Calculated properties

HSE06 predicts that BaCoRuO5 (No. 2) has a computed least direct gap of 2.14 eV.

HSE06 gives LaSiP3 (No. 33) a computed least direct gap of 1.14 eV and a computed band gap with spin-orbit coupling of 1.11 eV.

r2SCAN+U predicts that Y4Co3RuO14 (No. 166) has a computed least direct gap of 0.87 eV.

r2SCAN gives PrCdAsO (No. 129) (remark: 4f levels left out) a computed least direct gap of 1.47 eV.

r2SCAN+rVV10 predicts that KSbSeS (P-1) has a computed least direct gap of 1.63 eV and a computed band gap with spin-orbit coupling of 1.47 eV.

HSE06 gives UOCl (No. 166) a computed least direct gap of 0.34 eV.

HSE06 gives Li3USn2Se6 (C2/m) a computed least direct gap of 1.20 eV.

r2SCAN0 gives beta-CdP2 (P43212) a computed least direct gap of 3.06 eV. When CdP2 (P43212) is measured, the band gap is 2.02 eV (single crystal, 293 K).

r2SCAN gives Tl2HAsO4 (P1) a computed least direct gap of 3.64 eV and a computed band gap with spin-orbit coupling of 2.84 eV.

HSE06 gives Li3LaGdNb19O32 (No. 1) a computed least direct gap of 0.92 eV.

HSE06 predicts that AgFe2Br6Cl2 (No. 2) has a computed least direct gap of 1.10 eV.

HSE06 gives Zr2TeS3 (No. 164) a computed least direct gap of 0.68 eV and a computed band gap with spin-orbit coupling of 0.38 eV.

HSE06 predicts that C22H26Cd2N8O18 (No. 2) has a computed least direct gap of 3.65 eV and a computed band gap with spin-orbit coupling of 3.63 eV.

r2SCAN gives Ba2ZnN2 (I4/mmm) a computed least direct gap of 0.76 eV.

HSE06 gives RbHgIrF6 (No. 149) a computed least direct gap of 2.29 eV, a computed band gap with spin-orbit coupling of 1.75 eV and a computed least direct gap with spin-orbit coupling of 1.89 eV.

r2SCAN+rVV10 gives ZnS2O6Cl2 (P-3) a computed least direct gap of 5.08 eV.

HSE06 gives CsTlHgCl6 (P312) a computed least direct gap of 3.39 eV, a computed band gap with spin-orbit coupling of 3.34 eV and a computed least direct gap with spin-orbit coupling of 3.37 eV.

HSE06 gives ZrSnF6 (No. 225) a computed least direct gap of 5.57 eV, a computed band gap with spin-orbit coupling of 5.50 eV and a computed least direct gap with spin-orbit coupling of 5.50 eV.

HSE06 predicts that TiGe3O8 (Cmmm) has a computed least direct gap of 3.78 eV, a density of 5.71 g/cm³ and an energy above competing phases of 33 meV/atom.

HSE06 predicts that WMo2Te4Se2 (No. 156) has a computed least direct gap of 0.49 eV, a computed band gap with spin-orbit coupling of 0.14 eV and a computed least direct gap with spin-orbit coupling of 0.14 eV.

HSE06 gives Cs2PbF6 (No. 164) a computed least direct gap of 5.80 eV, a computed band gap with spin-orbit coupling of 5.77 eV and a computed least direct gap with spin-orbit coupling of 5.77 eV.

HSE06 gives LaBO3 (Cmcm) a computed least direct gap of 6.49 eV and a computed band gap with spin-orbit coupling of 6.45 eV.

HSE06 predicts that lanthanum ditelluride (LaTe2) (No. 71) has a computed least direct gap of 0.82 eV, a computed band gap with spin-orbit coupling of 0.34 eV and a computed least direct gap with spin-orbit coupling of 0.61 eV.

HSE06 gives C22H22Cl2CuN2O8S2 (No. 2) a computed least direct gap of 3.26 eV.